Simulation summary

According to r²SCAN with HSE06 band edges, calcium on the lithium site in lithium cyanamide (I4/mmm) has a transition level ε(+/0) measured from the VBM of 4.06 eV, a transition level ε(+/0) measured down from the CBM of 0.83 eV, a transition level ε(0/−) measured from the VBM of 4.34 eV and a transition level ε(0/−) measured down from the CBM of 0.56 eV.
According to DFT (r2SCAN), zinc silicon nitride (P3m1) has a volume per atom of 10 Å³/atom.
At the r²SCAN+U level, hexagonal TlNiF3 (P63/mmc) shows a net spin moment of 0.1 Bohr magnetons per atom. Experimentally, TlNiF3 (P63/mmc) has a saturation moment per atom of 0.084 μB (6H, 77 K).
According to PET-OMat-S (machine-learned potential), the (10-11) surface of Ce2N2Se (P-3m1) (15.1 Å film) has a specific surface energy of 1.1 J m⁻².
At the DFT (r2SCAN) level, K₃PtIn₃O₈ (R3̄m) shows a K 3p orbital occupancy per atom of 5.9, a band center ε_3p − E_VBM of occupied K states of -12.66 eV, a Pt 5d orbital occupancy per atom of 7.7, a band center ε_5d − E_VBM of occupied Pt states of -3.11 eV, an In 5s orbital occupancy per atom of 0.6 and a band center ε_5s − E_VBM of occupied In states of -4.77 eV.
At the r²SCAN with HSE06 band edges level, Pt₂Si on a Si(110) substrate, with interfacial Sb (remark: this method failed its lab check) shows an n-type Schottky barrier of 0.55 eV and a p-type Schottky barrier of 0.56 eV.
At the DFT (r2SCAN) level, Y₂CuGe₆ (Amm2) shows a lattice parameter a of 4.090 Å, a b lattice parameter of 4.004 Å, a unit-cell edge length c of 21.33 Å, a density of 6.437 g/cm^3, an average nearest-neighbor distance of 2.545 Å and a min. Ge–1NN distance of 2.313 Å. In experiments on it, a = 4.107, b = 3.995, c = 20.937 Å (polycrystal, powder X-ray diffraction, on the paper's own axes).
At the GAM level, ScCuAu₃Sn (R3m) shows a formation energy of -0.2 eV/atom.
According to r²SCAN+rVV10, LaSe(100) on SiGe(110) has a shortest film–substrate distance of 2.86 Å and an interfacial dipole shift of -2.81 eV.
At the DFT (PBEsol) level, Cu₂TiSTe₂ (C2/m) shows a lowest ω_opt(Γ) (< 0 if imaginary) of 41.00 cm^-1.
According to r²SCAN shifted to the HSE06 gap, MgMoO₄·H₂O (P1̄) has a photon energy at which the direct absorption coefficient reaches 1 μm⁻¹ of 5.81 eV, a calculated absorption onset energy minus bandgap of 0.12 eV, a photon energy at which the direct absorption coefficient reaches 10 μm⁻¹ of 5.90 eV, a 589 nm absorption coefficient due to k-conserving transitions of 0.00 per μm and a maximum theoretical PV efficiency for a 0.5-micrometer-thick absorber (direct absorption only) of 0.0 %.
At the DFT (r2SCAN) level, HfTi₂ (P6̄2m) shows an optical reflectivity R at 450 nm of 59 %, an optical reflectivity R at 550 nm of 60 %, an optical reflectivity R at 633 nm of 60 % and an optical reflectivity R at 650 nm of 60 %.
At the PET-OMat-S+D3(BJ) (machine-learned potential) level, AsS₂ (C2) shows a volume per atom of 22 Å³/atom.
According to AM05, L12 PtCu₃ (+2.4% biaxial strain in the (001) plane) has a N(E) within ~0.2 eV of E_F of 0.426 states/eV per atom, an average Fermi velocity of 6.147 10⁵ m/s, an elastic strain energy of 4.951 meV/atom and a direction-averaged in-plane stress σ_ip (positive for tension) of 2.564 GPa.
At the DFT (r2SCAN) level, Ra₃Y₂MoO₉ (P3̄m1) shows an E above hull of 0.0 meV/atom, a cohesive energy of 6.05 eV/atom, a density of 7.60 g/cm^3 and a ΔH_f (incl. SOC) of -3.131 eV/atom.
According to DFT (r2SCAN), Li3Ca2NbO6 (C2/m) has a hole mass 9° off the ab-plane normal of 1.5 m₀, a hole effective mass m_h* at 9° from [100] of 4.9 m₀ and a hole effective mass along [010] of 4.9 m₀.
According to r²SCAN+U, a (001) slab of Cu₂NiO₃ (Pmmn) (Ni-terminated, with O and 2 Cu beneath) has a specific surface energy of 0.8 J m⁻².
According to HSE06 + spin-orbit coupling, p-type transport in Cs₂NaVO₄ (P2₁/m) (remark: The holes are so heavy that they may hop rather than move in bands, which the calculation assumes) has a thermoelectric power (TEP) at 900 K with doping of 1e+18 per cubic centimetre of 892 μV K⁻¹, a thermoelectric power (TEP) at 900 K with doping of 1e+19 per cubic centimetre of 694 μV K⁻¹, a thermoelectric power (TEP) at 900 K with doping of 1e+20 per cubic centimetre of 495 μV K⁻¹ and a thermoelectric power (TEP) at 900 K with doping of 1e+21 per cubic centimetre of 296 μV K⁻¹.
According to r²SCAN+U, a (100) slab of Ba₂CrO₄ (Pnma) (terminated by O (out of BaO), with Ba (out of BaO) and Ba beneath, from the bulk band edges) has a surface IP of 2.7 eV.
According to DFT (r2SCAN), CuAg₆ (C2/m) has a density of electronic states at ε_F of 0.27 per eV per atom.
At the DFT-LDA level, NaSr₂LaTe₄ (P2/m) shows a m_h* (harmonic average over directions) of 0.436 m₀.
At the r²SCAN+rVV10 level, KTl₄I₅ (Immm) shows an E above hull of 17 meV/atom, a cohesive energy of 2.66 eV/atom, a density of 5.86 g/cm^3 and a ΔH_f (incl. SOC) of -0.831 eV/atom.
At the r²SCAN+rVV10 level, W3MoSe2S6 (P3m1) shows an electric field gradient V_zz at Mo of -8.13 ×10²¹ V/m², a η_Q(Mo) of 0.00, an absolute value of the nuclear quadrupole coupling constant of molybdenum of 4.33 MHz and a highest Mo NQR frequency of 1.30 MHz.
According to DFT (r2SCAN), La₄PdGe (Pmmn) has a formation energy of -0.6 eV/atom.